First-principles data

Task: estimate the r²SCAN+rVV10 result for Zn3TeSe2 [Cc].
Answer: volume per atom 24.2 Å3/atom

Task: estimate the GAM result for Ca2Ir2GaSi [P4mm].
Answer: volume per atom 20.9 Å3/atom

Task: estimate the r²SCAN result for SrZrN2 [R-3m].
Answer: volume per atom 14.6 Å3/atom

Task: estimate the r²SCAN result for Na4MoSe5 [P1].
Answer: volume per atom 24.6 Å3/atom

Q: What does r²SCAN give for Ca4Pd2N [I4/mmm]?
A: The volume per atom is 23.3 Å3/atom.

Q: What does r²SCAN give for CsCl-type YbPd?
A: The volume per atom is 20.8 Å3/atom.
In experiments on it, the volume is 20.35 Å³/atom (diffraction).

Q: What does r²SCAN+rVV10 give for RbBiSiTe4 [P21/m]?
A: The volume per atom is 36.2 Å3/atom.

Task: estimate the r²SCAN result for GeSi7C2 [Cm].
Answer: volume per atom 16.4 Å3/atom